K3Ho2YSe6 (#12) | r²SCAN+rVV10 | formation enthalpy: -2.06 eV per atom
Sr2BiSbO6 (#14) | r2SCAN | compression modulus: 135 GPa
Ti3Ga (#139), (001) plane strained biaxially by +3% | r²SCAN-L | density of states within about 0.2 eV of the Fermi energy: 0.986 states/eV per atom | mean carrier speed at the Fermi energy: 2.234 10⁵ m/s
FeMoF6 (P2/c) | HSE06 | calculated electronic band gap: 1.32 eV
SrPb2SeS2 (#71), start: r²SCAN, carriers: holes | G0W0 from r²SCAN, with spin-orbit coupling where it matters, averaged at 300 K, over all directions | average hole effective mass (G0W0): 0.34 m₀
UNI, freestanding sheet | HSE06 | maximum local spin moment: 1.934 μ_B
Ba2ZnS2F2 (#115), T = 300 K | r2SCAN | heat-carrier mean free path (median): 22 nm | thermal-conductivity-weighted median phonon group velocity: 2.1 km s⁻¹ | median phonon scattering time for heat-carrying modes: 10 ps
Zr2AgN (Cmcm) | r2SCAN | ρλ figure of merit along the worst transport axis: 37.4 ×10⁻¹⁶ Ω m²
Cs2U2O7 (#12) | r2SCAN | distance to the convex hull: 7 meV/atom | cohesive energy E_c: 5.96 eV per atom | mass density: 6.48 g/cm3 | formation enthalpy with spin-orbit coupling: -3.061 eV per atom; vs observed: formation enthalpy = -3220 kJ/mol (298.15 K, evaluated selection from several discrepant measurements, solution calorimetry)
ordered Mg0.25Cd0.25Zn0.5Se (#121), (001) facet, half a plane of Zn termination above 2 Se, from the bulk band edges | HSE06 | E_vac − E_CBM: 3.79 eV
Tb5Ga3 (#140) | r2SCAN | net magnetic moment excluding 4f moments: 0.80 μB per formula unit | μ₀M (excl. 4f moments): 0.045 T | percent spin polarization at the Fermi level excluding 4f moments: -7
Sr3Te2Se (#164), T = 300 K | r²SCAN+rVV10 | κ_lat: 6.6 W/m·K | isotopically pure lattice thermal conductivity: 6.8 W/m·K | lattice thermal conductivity κ_L for 100 nm grains: 4.7 W/m·K | lattice thermal diffusivity: 5.6 mm²/s | constant-volume heat capacity: 1.17 MJ/(m³ K) | anharmonic phonon linewidth as a percentage of phonon frequency (weighted by heat capacity): 0.85
CdZnTe2 (P3m1), interstitial H | r²SCAN+rVV10 with HSE06 band edges | transition level (+/-) above E_v: 0.87 eV | transition level (+/-) below E_c: 0.82 eV
CaAs3 (P-1) | r2SCAN | average volume per atom: 23.4 A^3/atom; vs observed: volume = 22.86 Å³/atom (diffraction)
Fe4RhGa2 (#166), (0001) facet, slab: large | BEEF-vdW, on RPBE's structures | ΔE_ads of O* (DFT, BEEF-vdW): 0.53 eV
Sc2N (#186) | PET-OMAD-S (machine-learned potential) | lowest q = 0 optical phonon frequency ν_opt (minus sign if imaginary): -43.51 1/cm
Ba2SiS8O28 (P21/c) | r²SCAN with spin–orbit coupling | valence-band spin splitting: 0.00 meV | linear-in-k valence-band spin-splitting parameter: 0.00 eV Å | energy separation of the spin-split conduction bands: 0.00 meV | linear spin-splitting coefficient of the conduction band: 0.00 eV Å
YTeAt (Pmmn) | r²SCAN+rVV10 | hole effective mass along the a axis: 0.26 m₀ | hole effective mass along the b axis: 0.59 m₀ | hole effective mass along [001]: 3.4 m₀
TaFeCo2 (P4/mmm) | r2SCAN | formation enthalpy: -0.03 eV per atom
FeSbO4 (#109), in the ferromagnetic phase | SCAN | total magnetic moment per atom: 0.50 μB/atom
YPdIn2 (#63) | r2SCAN | real part of the dielectric function at 633 nm: -3.2 | imaginary relative permittivity (2nk) at 633 nm: 19
Ca2NiPt2 (Immm) | r2SCAN | Drude plasma frequency in the a direction: 3.8 eV | plasma energy ħω_p in the b direction: 3.8 eV | ω_p (E ∥ c): 2.6 eV
Mg2ZnGa (#38) | r2SCAN | nearest-neighbour Zn–Ga distance: 2.57 Å | nearest-neighbour Mg–Zn distance: 2.76 Å | nearest-neighbour Mg–Ga distance: 2.79 Å
In0.9375Al0.0625As0.1875P0.8125/InxAl1−xP (x = 0.8125), strained to InP (001) | HSE06 with spin–orbit coupling | E_c(In0.8125Al0.1875P) - E_c(In0.9375Al0.0625As0.1875P0.8125): 0.260 eV | E_v(In0.9375Al0.0625As0.1875P0.8125) - E_v(In0.8125Al0.1875P): 0.110 eV | calculated E_g(In0.9375Al0.0625As0.1875P0.8125): 1.306 eV | calculated E_g(In0.8125Al0.1875P): 1.676 eV